Simulation summary

HgS (P4₂/mnm, No. 136)
functional: DFT-HSE06
theoretical band-gap energy: 0.55 eV
lab value: HgS (hexagonal, P3121): band gap 2.0 eV (300 K)

LiHfNiGa (F4̄3m, No. 216)
functional: DFT-HSE06
theoretical band-gap energy: 1.09 eV

Gd5Co2O12 (P1)
functional: DFT-HSE06
theoretical band-gap energy: 1.66 eV

Li3Sc4Cr3O6(CO3)6 (P-1)
functional: DFT-HSE06
theoretical band-gap energy: 4.38 eV

CaPr₂B₁₀O₁₉ (C2, No. 5)
functional: DFT-HSE06
remark: 4f levels left out
theoretical band-gap energy: 7.53 eV

ZnZrTe₂ (Amm2, No. 38)
functional: DFT-HSE06
theoretical band-gap energy: 0.00 eV

TiSiC2 (P-4m2)
functional: HISS
theoretical band-gap energy: 2.25 eV

Ti₁₀TaNb (C2/m, No. 12)
functional: HSE12s
theoretical band-gap energy: 0.00 eV

Pa2GeTe (R-3m)
functional: r2SCAN+rVV10
theoretical band-gap energy: 0.00 eV

Si₂Te₃ (P3̄1m, No. 162)
functional: DFT-HSE06
theoretical band-gap energy: 0.00 eV
lab value: Si2Te3 (hexagonal, P-31c): band gap 1.89 eV

CsCdInTe₃ (C2/c, No. 15), r2SCAN+rVV10 optimized structure
functional: HISS
theoretical band-gap energy: 2.39 eV
lab value: band gap 1.78 eV (direct)

Ba₂Sr₃Pd (Immm, No. 71), (010) surface, 11.9 Å thick layer
functional: DFT-HSE06
theoretical band-gap energy: 0.00 eV

CsSrMnCl₆ (C2, No. 5)
functional: DFT-HSE06
theoretical band-gap energy: 2.04 eV

NiWO₄ (P2/c, No. 13)
functional: DFT-HSE06
remark: not the ground state
theoretical band-gap energy: 3.61 eV
lab value: band gap 3.0 eV (monoclinic wolframite, powder, 300 K, optical absorption)

defect stannite ZnGa2Se4 (I-42m)
functional: DFT-HSE06
theoretical band-gap energy: 2.10 eV
lab value: band gap 2.44 eV (defective stannite, single crystal, 0 K, temperature-dependent optical absorption)

RbZnP (P63/mmc)
functional: HSEsol
theoretical band-gap energy: 1.43 eV

InAlBP₃ (P3m1, No. 156), lattice parameters set to InAlBAs₃ values
functional: DFT-HSE06
theoretical band-gap energy: 0.69 eV

FeNi₃ (I4/mmm, No. 139), lattice parameters set to FePd₃ values
functional: HSEsol
theoretical band-gap energy: 0.00 eV

TiPtAl (P63/mmc), +2.4% uniaxial strain along [11-20], other dimensions held
functional: r2SCAN-L
theoretical band-gap energy: 0.00 eV

CsSnIBr₂ perovskite (P4/mmm, No. 123)
functional: DFT-HSE06
theoretical band-gap energy: 0.47 eV
lab value: CsSnIBr2 (alloy, Pm-3m): band gap 1.65 eV (optical absorption onset)

Cu₂AgZn (Pmmn, No. 59)
functional: DFT-r2SCAN
theoretical band-gap energy: 0.00 eV

Ba₃FeNb₂O₉ (C2/m, No. 12)
functional: DFT-HSE06
theoretical band-gap energy: 1.89 eV

MgPd6As2 (C2/m)
functional: DFT-r2SCAN
theoretical band-gap energy: 0.00 eV

AlNbO₄ (F4̄3m, No. 216)
functional: DFT-PBEsol
theoretical band-gap energy: 4.95 eV

In₅GaAs₂Sb₄ (C2, No. 5), (100) surface, 6.7 Å thick layer
functional: HISS
theoretical band-gap energy: 0.95 eV

TiSiO₄ (Cmc2₁, No. 36)
functional: DD-RSH-CAM
theoretical band-gap energy: 5.16 eV

LiAlGe3 (Pnma)
functional: HSE06+D3
theoretical band-gap energy: 0.00 eV

α-LiGaO₂ (R3̄m, No. 166)
functional: DFT-r2SCAN
theoretical band-gap energy: 4.80 eV
lab value: LiGaO2 (orthorhombic, Pna21): band gap 5.6 eV

tialite (Al₂TiO₅)
functional: DFT-HSE06
theoretical band-gap energy: 4.75 eV

La₂Co₂Al (Immm, No. 71)
functional: DFT-r2SCAN
theoretical band-gap energy: 0.00 eV

jacobsite (MnFe₂O₄)
functional: HSE06+D3
remark: D3 may have made this false
theoretical band-gap energy: 1.56 eV
lab value: MnFe2O4 (Fd-3m): optical gap 1.5 eV (nanostructure, 6 nm, diffuse reflectance)

NaZnBr₃ (R3̄, No. 148)
functional: DFT-r2SCAN
theoretical band-gap energy: 3.73 eV